Experimental results

VCu3S4 (P-43m, Z = 1, diffraction) by measurement -> cell volume 156.7 Å³, or 19.59 Å³ per atom
Ni2Ag3O4 (P63/mmc, 18 atoms per cell, diffraction) by measurement -> cell volume 210.9 Å³, or 11.72 Å³ per atom
Rb2EuGaSi4O12 (C2/c, Z = 8, 293 K, diffraction) by measurement -> cell volume 2472 Å³, or 15.45 Å³ per atom
C3H5O2N5 (C2/c, 120 atoms per cell, 296 K, diffraction) by measurement -> cell volume 1212 Å³, or 10.10 Å³ per atom
Al3Fe2Si (Fd-3m, Z = 16, single crystal, single-crystal X-ray diffraction) by measurement -> cell volume 1262 Å³, or 13.14 Å³ per atom
Au2S (Pn-3m, Z = 2, diffraction) by measurement -> cell volume 126.6 Å³, or 21.09 Å³ per atom
C6H7N2 (P-1, Z = 2, 100 K, diffraction) by measurement -> cell volume 247.5 Å³, or 8.25 Å³ per atom
CrB6H16 (P-1, Z = 1, 193 K, diffraction) by measurement -> cell volume 199.8 Å³, or 8.69 Å³ per atom
TbRh3B (cubic perovskite, Pm-3m, 5 atoms per cell, powder XRD) by measurement -> cell volume 72.72 Å³, or 14.54 Å³ per atom
Mg3Al2Si3O12 (Ia-3d, 160 atoms per cell, 293 K, diffraction) by measurement -> cell volume 1502 Å³, or 9.39 Å³ per atom
K4PbO4 (P-1, Z = 2, diffraction) by measurement -> cell volume 374.2 Å³, or 20.79 Å³ per atom
EuF2 (Fm-3m, 12 atoms per cell, powder diffraction) by measurement -> cell volume 199.2 Å³, or 16.60 Å³ per atom
Nd3Se4 (Th3P4 type, I-43d, Z = 4) by measurement -> cell volume 700 Å³, or 25.00 Å³ per atom
FeNb3S6 (P6322, Z = 2, single crystal, neutron diffraction) by measurement -> cell volume 349.1 Å³, or 17.46 Å³ per atom
C6H5N5 (Cc, Z = 4, 298 K, diffraction) by measurement -> cell volume 618.2 Å³, or 9.66 Å³ per atom
BaSe (NaCl (B1) type, Fm-3m, 8 atoms per cell) by measurement -> cell volume 286.1 Å³, or 35.76 Å³ per atom